Simulation summary

As measured, BaAu2P4 (Fddd) has a volume of 22.54 Å³/atom (293 K, diffraction). With HISS, we obtain for BaAu2P4 [Fddd] a volume of 23 Å³/atom.
With BEEF-vdW, we obtain for spinel CdFe2O4 [Fd-3m] a volume of 12 Å³/atom.
With r2SCAN+rVV10, we obtain for tetragonal CuHg2AlS4 [I-4] a volume of 21 Å³/atom.
With DFT (LDA), we obtain for hexagonal ZrTiVMn3 [P63mc] a volume of 13 Å³/atom.